Simulation summary

According to r2SCAN, LiMgAlH6 (space group P42nm) has a mean atomic volume of 9 Å³ per atom.

At the r2SCAN+rVV10 level, Rb2Ni9In8Ga3 (space group R-3m) shows a mean atomic volume of 20 Å³ per atom.

At the r2SCAN level, MnSc3Se6 (space group R-3) shows a mean atomic volume of 24 Å³ per atom.

According to r2SCAN+rVV10, Cd2(BF4)As (space group I-42d) has a mean atomic volume of 20 Å³ per atom.

At the r2SCAN+rVV10 level, CrSeS (space group P21/m) shows a mean atomic volume of 19 Å³ per atom.

At the r2SCAN level, In12Ga7Sn (space group R-3) shows a mean atomic volume of 24 Å³ per atom.

When C6H8N2O (P21/c) is measured, the volume is 9.36 Å³/atom (297 K, diffraction). According to r2SCAN+rVV10, C6H8N2O (space group P21/c) has a mean atomic volume of 9 Å³ per atom.

At the HSE06 level, Sc2WC2 (space group C2/c) shows a mean atomic volume of 14 Å³ per atom.

At the EAM (force field) level, Fe2Co3Pt4 (space group C2/m) shows a mean atomic volume of 13 Å³ per atom.

At the r2SCAN+SOC level, VW (space group Fd-3m) shows a mean atomic volume of 15 Å³ per atom.

At the SevenNet-0 (machine-learned potential) level, Zr5Ni2Ag (space group P-4m2) shows a mean atomic volume of 19 Å³ per atom.

According to r2SCAN+U, a random alloy of Fe0.25In1.75O3 (space group R-3c) has a mean atomic volume of 12 Å³ per atom.

According to PET-MAD-S 1.6 (machine-learned potential), Rb2Ag2SeTe (space group P-6m2) (-3% biaxial strain in the (10-10) plane) has a mean atomic volume of 31 Å³ per atom.

At the r2SCAN level, Sc2Si3 (space group Fdd2) shows a mean atomic volume of 17 Å³ per atom.

At the PBEsol level, CoTaNbSb3 (space group I212121) shows a mean atomic volume of 19 Å³ per atom.

According to r2SCAN, ZrTi3Sb2P2 (space group P3m1) has a mean atomic volume of 19 Å³ per atom.